La2Sn5 (Cmmm, #65), Sn 3d core electrons, reference: white tin, in space group 141; r2SCAN; electron binding energy with the Fermi level taken as zero: 484.76 eV; binding energy shift ΔEB: -0.14 eV; initial-state contribution to the binding energy shift: -0.16 eV; final-state relaxation component of ΔBE: 0.02 eV
Na3Ca3ReO8 (R-3m, #166); r2SCAN; density-of-states mass of conduction electrons: 9.6 m₀; conduction band effective density of states Nc at 300 K: 7.5e+20 cm⁻³; gap to the next-higher conduction band: 0.00 eV; mh*: 2.5 m₀; mdh*: 4.7 m₀; effective density of states in the valence band at 300 K: 2.6e+20 cm⁻³
KBa2Bi3O9 (P-3m1, #164); r2SCAN; √⟨v_F²⟩: 9.58 10⁵ m/s
La3Pd4Si2 (C2/m, #12); r2SCAN; ρλ figure of merit along the worst transport axis: 46.8 ×10⁻¹⁶ Ω m²
TlPbUBr6 (P-31c); r2SCAN+U; volume magnetization μ0M: 0.097 T
NaSr2TeO6 (P21/c, #14); r2SCAN; orbital-resolved DOS at EF for Sr 4d (eV⁻¹ per Sr atom): 0.038; orbital-resolved DOS at EF for Te 5s (eV⁻¹ per Te atom): 0.00; orbital-resolved DOS at EF for Te 5p (eV⁻¹ per Te atom): 0.002; orbital-resolved DOS at EF for O 2p (eV⁻¹ per O atom): 0.57
Mn2Fe3Ge (I41/amd, #141), (112)-oriented surface; r2SCAN; WF: 3.9 eV
C19H13N3 (P-1); r2SCAN+rVV10; convex hull distance ΔE_hull: 326 meV per atom; cohesive energy (E_coh): 5.30 eV atom⁻¹; calculated density: 1.34 g/cm3
Y3Si3O10F (P21/c); r2SCAN; bulk modulus: 130 GPa
C15H13NO3 (P-1, #2); r2SCAN with spin–orbit coupling; r²SCAN energy gap with spin-orbit interaction: 1.81 eV
PdPtTeO6 (P-31c, #163); r2SCAN; mean local plus induced spin moment per Pd atom: 1.89 Bohr magnetons
AgMg2InS4 (I-42m, #121), strontium replacing silver, under the most favorable growth conditions for the defect; r2SCAN with HSE06 band edges (remark: further charges may be stable); ΔEf(q = +1) with the Fermi energy at the VBM: -0.24 eV; ΔEf(q = -1) with the Fermi energy at the VBM: 5.63 eV
LiCu2O3 (Immm, #71); r2SCAN+U+rVV10; magnetization M: 0.0 μ_B/atom
PdGe4 (P4/nbm, #125); r2SCAN+rVV10; principal component of the electric field gradient at the palladium site: -0.59 ×10²¹ V/m²; asymmetry parameter of the electric field gradient at Pd: 0.00; magnitude of e²qQ/h at the Pd site: 9.43 MHz; highest zero-field quadrupole resonance frequency of the Pd nuclei: 2.83 MHz; principal component of the electric field gradient at the germanium site: 6.97 ×10²¹ V/m²; asymmetry parameter of the electric field gradient at Ge: 0.14
Ca2NiIr3As4 (P-4m2, #115); r2SCAN; density of states at the Fermi level with spin-orbit coupling: 0.41 per eV per atom
SrAlSb2 (C2/c); r2SCAN; band gap Eg neglecting spin-orbit coupling (r2SCAN): 0.63 eV
LaSeCl (Pnma, #62), (101)-oriented surface, Cl termination above La, from the bulk band edges; HSE06; surface electron affinity (EA): 3.9 eV
NbVCo2Si2 (Pm, #6); r2SCAN; me* (⊥ ab): 0.32 m₀; conduction-band effective mass along b: 0.49 m₀; electron effective mass along a: 0.50 m₀
YTi2Nb (P4/mmm); r2SCAN; plasma energy ħω_p: 3.13 eV; root-mean-square Fermi velocity: 2.63 ×10⁵ m/s; product of resistivity and mean free path: 13.9 ×10⁻¹⁶ Ω m²; ħω_p,min: 2.98 eV; maximum plasma frequency: 3.39 eV; ρλ product along the best axis: 12.7 ×10⁻¹⁶ Ω m²
CoAu5Ga2Bi2 (P3m1, #156); r2SCAN; DOS within ~0.2 eV of EF: 0.411 states/eV per atom
NiAlS2 (I212121, #24); r2SCAN; m(Ni): 0.91 Bohr magnetons
ordered Cd0.75Mg0.25Se0.25Te0.75 (Pmm2, #25); PET-OMAD-S (machine-learned potential); formation energy: -0.5 eV atom⁻¹
aluminum nitride (AlN) (Fm-3m, #225), ε_biax = -3.6% in the (001) plane, all other strains zero; PBEsol (remark: without LO-TO splitting); highest-frequency Γ mode without LO–TO splitting: 607 cm-1; vs measured: AlN (F-43m): highest zone-centre phonon 646 cm⁻¹ (film, infrared spectroscopic ellipsometry)
Fr2TlF3 (Cmcm, #63); r2SCAN; convex hull distance ΔE_hull: 0.0 meV per atom; calculated density: 7.30 g/cm3; energy of formation including the spin-orbit interaction: -2.452 eV atom⁻¹